Computed values

Within GFN1-xTB (tight binding), wurtzite InN [P6_3mc] (under biaxial strain of -3% in the (10-10) plane) is found to have a volume of 16.9 Å³ per atom. Measurements on unstrained InN (P63mc) find a volume of 15.39 Å³/atom (diffraction).
An ultrathin sheet of PtTe2 [P6_3mc] (4 monolayers) was studied in rVV10, where its cleavage energy equals 0.58 J/m².
amorphous Si18.6La10.5Hf6O64.9 was studied in r²SCAN (remark: a learned potential made the glass), where its static dielectric constant equals 11.636.
Within PBEsol, CaLa3Pt2Si2 [Cm] is found to have a density of states within about 0.4 eV of the Fermi level of 0.772 states/eV per atom and an energy relative to the Pm order of 3.915 meV/atom.
Within r²SCAN, CrGaNV [Pnma] is found to have a largest atomic moment of 2.26 μB, a magnetisation of 0.00 T, a size of the spin polarisation at Fermi level of 0.00 % and a lead of parallel spins over the best other order of -59 meV per magnetic atom.
Within r²SCAN, Al4Au3GeY2 [P-4m2] is found to have a mean Bader charge (Y) of 1.74 e, a mean Bader charge (Au) of -2.94 e, a mean Bader charge (Al) of 1.67 e and a mean Bader charge (Ge) of -1.34 e.
Au on Ta's site in B-Ta2O5 [C2/c] was studied in HSE06, where its transition level above valence band (-2/-3) equals 3.15 eV, its transition level below conduction band (-2/-3) equals 1.55 eV, its transition level above valence band (-3/-4) equals 3.32 eV and its transition level below conduction band (-3/-4) equals 1.39 eV.
C2NbW [R3m] was studied in PET-OMat-S (machine-learned potential), where its lowest optical phonon at the zone centre (negative if imaginary) equals 144.3 cm⁻¹.
C5H6AgClN2O4 [P-1] was studied in r²SCAN+rVV10, where its shear modulus equals 6.6 GPa, its Young's modulus equals 17.7 GPa, its Poisson ratio equals 0.35, its density equals 2.47 g/cm³, its hydrostatic bulk modulus equals 17.6 GPa and its universal anisotropy index equals 4.3.
Within HSE06, the Zn_Cu–Cl_O pair in Cu2O [Pn-3m] is found to have a transition level above valence band (+1/0) of 0.47 eV and a transition level below conduction band (+1/0) of 1.56 eV.
Within r²SCAN, harmonic, GaInTe4Zn [I-4] is found to have a root-mean-square displacement of In along one axis at 298 K by r2SCAN of 0.1207 Å.
Holes in GaInSSe3Zn [P1] was studied in r²SCAN + spin-orbit coupling, where its Seebeck coefficient at 900 K (doping 1e+18 per cm³) equals 736 μV/K, its Seebeck coefficient at 900 K (doping 1e+19 per cm³) equals 539 μV/K, its Seebeck coefficient at 900 K (doping 1e+20 per cm³) equals 344 μV/K and its Seebeck coefficient at 900 K (doping 1e+21 per cm³) equals 169 μV/K.